crystal  space group  experiment  method  remark  result
Rb$_{2}$Pd$_{3}$S$_{4}$  Fmmm, No. 69  -  r2SCAN  -  ε$_{∞}$ 5.94; ionic dielectric constant 3.69; optical index n 2.44; linear birefringence 0.519; normal-incidence reflectivity from ε$_{∞}$ 0.175; electronic polarizability volume 33.4 Å³ per formula unit
RbCoCl$_{3}$  P6$_{3}$/mmc, No. 194  refractive index 1.74 (at 589 nm, along c, grain immersion in white light)  HSE06  -  ε$_{∞}$ 2.94; optical index n 1.72; linear birefringence 0.073; normal-incidence reflectivity from ε$_{∞}$ 0.069; electronic polarizability volume 11.6 Å³ per formula unit
cubic CsClO4  F-43m  CsClO4 (Pnma): refractive index 1.479 (at 589 nm)  r2SCAN  -  ε$_{∞}$ 2.11; ionic dielectric constant 2.53; optical index n 1.45; linear birefringence 0.000; normal-incidence reflectivity from ε$_{∞}$ 0.034; electronic polarizability volume 7.93 Å³ per formula unit
CuSeO3  P-1  -  HSE06  -  ε$_{∞}$ 3.56; optical index n 1.89; linear birefringence 0.179; normal-incidence reflectivity from ε$_{∞}$ 0.094; electronic polarizability volume 7.44 Å³ per formula unit
InGaCl$_{4}$  Pnma, No. 62  -  r2SCAN and r2SCAN+rVV10  has imaginary modes  ε$_{∞}$ 3.33; optical index n 1.82; linear birefringence 0.051; normal-incidence reflectivity from ε$_{∞}$ 0.085; electronic polarizability volume 17.8 Å³ per formula unit; highest LO frequency of the IR-active modes 396 cm⁻¹
Ca$_{10}$V$_{6}$O$_{25}$  P-6, No. 174  -  r2SCAN  has imaginary modes  ε$_{∞}$ 3.36; ionic dielectric constant 6.90; optical index n 1.83; linear birefringence 0.016; normal-incidence reflectivity from ε$_{∞}$ 0.087; electronic polarizability volume 61.8 Å³ per formula unit
Mg$_{2}$V$_{3}$O$_{8}$  C2/m, No. 12  -  HSE06  -  ε$_{∞}$ 4.56; optical index n 2.14; linear birefringence 0.441; normal-incidence reflectivity from ε$_{∞}$ 0.131; electronic polarizability volume 17.7 Å³ per formula unit
SiO$_{2}$  Cmc2$_{1}$, No. 36  SiO2 (phase not stated): electronic permittivity 2.37, size of the birefringence 0.009; SiO2 (quartz, P3121): refractive index 1.54 (rounded)  r2SCAN  -  ε$_{∞}$ 1.98; ionic dielectric constant 1.42; optical index n 1.41; linear birefringence 0.015; normal-incidence reflectivity from ε$_{∞}$ 0.028; electronic polarizability volume 3.01 Å³ per formula unit
Ca3Al2O6  I4/mmm  Ca3Al2O6 (cubic, Pa-3): refractive index 1.71 (clinker mineral)  r2SCAN  -  ε$_{∞}$ 3.38; ionic dielectric constant 12.2; optical index n 1.84; linear birefringence 0.028; normal-incidence reflectivity from ε$_{∞}$ 0.087; electronic polarizability volume 13.3 Å³ per formula unit
cation-ordered rock-salt Li$_{3}$NbO$_{4}$  -  -  HSE06  -  ε$_{∞}$ 3.55; optical index n 1.88; linear birefringence 0.000; normal-incidence reflectivity from ε$_{∞}$ 0.094; electronic polarizability volume 8.12 Å³ per formula unit
Ba$_{2}$HfS$_{4}$  I4/mmm, No. 139  -  r2SCAN and r2SCAN+rVV10  -  ε$_{∞}$ 6.15; ionic dielectric constant 22.4; optical index n 2.48; linear birefringence 0.117; normal-incidence reflectivity from ε$_{∞}$ 0.181; electronic polarizability volume 28.8 Å³ per formula unit
VOF  P2$_{1}$, No. 4  -  HSE06  -  ε$_{∞}$ 4.12; optical index n 2.03; linear birefringence 0.162; normal-incidence reflectivity from ε$_{∞}$ 0.115; electronic polarizability volume 4.01 Å³ per formula unit
NH$_{4}$LiBeF$_{4}$  Pna2$_{1}$, No. 33  -  HSE06  -  ε$_{∞}$ 1.83; optical index n 1.35; linear birefringence 0.007; normal-incidence reflectivity from ε$_{∞}$ 0.022; electronic polarizability volume 5.13 Å³ per formula unit
ZnSnAsP  I2$_{1}$2$_{1}$2$_{1}$, No. 24  -  r2SCAN  -  ε$_{∞}$ 11.9; ionic dielectric constant 2.24; optical index n 3.46; linear birefringence 0.009; normal-incidence reflectivity from ε$_{∞}$ 0.304; electronic polarizability volume 17.9 Å³ per formula unit
CdSb$_{2}$  I4$_{1}$22, No. 98  -  HSE06  -  ε$_{∞}$ 17.0; optical index n 4.12; linear birefringence 0.132; normal-incidence reflectivity from ε$_{∞}$ 0.372; electronic polarizability volume 19.0 Å³ per formula unit
rock-salt RbF  Fm-3m  electronic permittivity 1.96 (square of refractive index), refractive index 1.396 (at 589 nm, 298 K)  HSE06  -  ε$_{∞}$ 1.99; optical index n 1.41; linear birefringence 0.000; normal-incidence reflectivity from ε$_{∞}$ 0.029; electronic polarizability volume 2.66 Å³ per formula unit
CsCa(NO$_{2}$)$_{3}$  R3, No. 146  -  HSE06  -  ε$_{∞}$ 2.41; optical index n 1.55; linear birefringence 0.013; normal-incidence reflectivity from ε$_{∞}$ 0.047; electronic polarizability volume 12.9 Å³ per formula unit
Mg$_{5}$VO$_{6}$  C2/m, No. 12  -  HSE06  -  ε$_{∞}$ 3.25; optical index n 1.80; linear birefringence 0.001; normal-incidence reflectivity from ε$_{∞}$ 0.082; electronic polarizability volume 11.6 Å³ per formula unit
NaCuPO$_{4}$  P2$_{1}$2$_{1}$2$_{1}$, No. 19  -  HSE06  -  ε$_{∞}$ 2.78; optical index n 1.67; linear birefringence 0.074; normal-incidence reflectivity from ε$_{∞}$ 0.063; electronic polarizability volume 7.40 Å³ per formula unit
AgTaO$_{3}$  R-3c, No. 167  -  HSE06  -  ε$_{∞}$ 5.33; optical index n 2.31; linear birefringence 0.003; normal-incidence reflectivity from ε$_{∞}$ 0.156; electronic polarizability volume 8.54 Å³ per formula unit
Sr$_{2}$Bi$_{2}$O$_{2}$Te$_{3}$  C2/m, No. 12  -  r2SCAN and r2SCAN+rVV10  -  ε$_{∞}$ 11.5; ionic dielectric constant 27.1; optical index n 3.38; linear birefringence 1.527; normal-incidence reflectivity from ε$_{∞}$ 0.296; electronic polarizability volume 46.6 Å³ per formula unit
Y2Be2FeSi2O10  P21/c  -  HSE06  -  ε$_{∞}$ 3.30; optical index n 1.82; linear birefringence 0.038; normal-incidence reflectivity from ε$_{∞}$ 0.084; electronic polarizability volume 18.3 Å³ per formula unit
Li2CaSnGeTe4  Cm  -  r2SCANh  -  ε$_{∞}$ 10.81; lowest zone-centre optical mode frequency 31 cm⁻¹; maximum zone-center phonon frequency with LO-TO splitting 343 cm⁻¹
La$_{2}$FeSbO$_{7}$  Imma, No. 74  -  HSE06  -  ε$_{∞}$ 4.37; optical index n 2.09; linear birefringence 0.081; normal-incidence reflectivity from ε$_{∞}$ 0.125; electronic polarizability volume 18.7 Å³ per formula unit
Cs$_{2}$LiTaO$_{4}$  Pm-3n, No. 223  -  PBE0  -  ε$_{∞}$ 2.35; lowest zone-centre optical mode frequency -35 cm⁻¹; maximum zone-center phonon frequency with LO-TO splitting 875 cm⁻¹
Y$_{3}$FeO$_{6}$  Cmc2$_{1}$, No. 36  -  r2SCAN+U and HSE06  -  ε$_{∞}$ 3.92; ionic dielectric constant 9.79; optical index n 1.98; linear birefringence 0.049; normal-incidence reflectivity from ε$_{∞}$ 0.108; electronic polarizability volume 15.7 Å³ per formula unit